Simulation summary

Within r2SCAN, beta-Pd<sub>3</sub>Mg (Pm-3m) is found to have an atomic volume of 15.2 Å^3/atom.
Within MACE-MPA-0 (machine-learned potential), cubic trilithium antimonide is found to have an atomic volume of 17.6 Å^3/atom. Experiment gives it a volume of 17.75 Å³/atom (diffraction).
Within PBE+D3, trigonal ordered In<sub>0.5</sub>Al<sub>0.5</sub>P<sub>0.5</sub>Sb<sub>0.5</sub> (P3m1) is found to have an atomic volume of 27.6 Å^3/atom.
Within LDA, rhombohedral SnMgO<sub>2</sub> (R3m) is found to have an atomic volume of 14.7 Å^3/atom.